Calculated properties

| crystal | symmetry | case | observed | method | calculated bandgap energy [eV] |
|---|---|---|---|---|---|
| trigonal InAl2N3 | P3m1, no. 156 | - | - | GW (G0W0 from PBE) | 2.26 |
| tetragonal SrBi3O4Br3 | I4mm, no. 107 | - | - | HSE06 | 1.58 |
| zinc blende ZnSe | F-43m, no. 216 | -2% biaxial strain in the (001) plane | ZnSe (F-43m): band gap = 2.7 eV (p-type) | PBE0@PBE | 3.14 |
| monoclinic Cs2Pb3S4 | C2/c, no. 15 | - | - | HSE06 | 2.09 |
| monoclinic Cd4HgZnS6 | Cm, no. 8 | at 4 GPa | - | HSE06@PBE | 1.83 |
| orthorhombic KSnI3 | Pnma, no. 62 | - | - | r2SCAN | 2.35 |
| CdZnSSe | P3m1 | - | Cd0.5Zn0.5S0.5Se0.5 (wurtzite, P63mc): band gap = 2.45 eV (film, 300 K, optical transmission) | PBEsol | 1.10 |
| monoclinic SrZrV2O8 | C2/m, no. 12 | - | - | HSE06 | 4.51 |